Cd₄Te₂SeS (I-42m), V_{Te} defect, in the growth that favours it most | r²SCAN+rVV10 with HSE06 band edges (remark: further charges may be stable) | defect formation energy with EF halfway between the VBM and CBM 1.41 eV
Lu4Sb2BiAs (R-3m), R-3m order with 20% unlike pairs | PBEsol | enthalpy of formation -1.05 eV atom⁻¹
(100)-oriented perovskite ScGdO₃ surface | r²SCAN+rVV10 | surface energy per unit area 1.59 J m⁻²
interstitial Cl at the TiC(111)/4H-SiC(000-1) interface, 3.05×10¹⁴ per cm² | HSE06 (remark: the cell has a built-in field; a lone dopant may differ; an idealized interface; the same calculation in r2SCAN failed its lab check on Si and Ge) | electron injection barrier at the contact 0.76 eV | p-type Schottky barrier height 2.38 eV
TiSi₂C₃ (P3m1) | r2SCAN (remark: without LO-TO splitting) | top zone-centre optical mode 834 cm^-1
AlMg₂CuSe₄ (I-42m) | PBEsol, with HSE06's band energies | percentage of n-type resistivity due to acoustic-phonon scattering, rounded to the nearest 5% 10 % | τm (electrons) 60 fs | μe (best axis, full e–ph matrix elements) 570 cm2/V·s | absolute value of the Seebeck coefficient S at n = 10¹⁸ cm⁻³ (n-type, same model) 240 μV K⁻¹ | DOS effective mass m*d of electrons with HSE06 band energies 0.19 m_e | in-plane (basal) mobility of electrons in a uniaxial crystal 530 cm2/V·s
Na2SrBe2F8 (R-3m), +3.6% shear strain between [11-20] and [1-100] | PBEsol (remark: doubtful: the cell's symmetry or starting geometry may have kept it from a lower structure) | direction-averaged hole mass mh (harmonic mean) 4.241 m_e | strain energy 0.636 meV/atom
rock salt SrO | RPBE | average volume per atom 18.2 Å³ per atom; vs lab value: volume 14.99 Å³/atom (diffraction)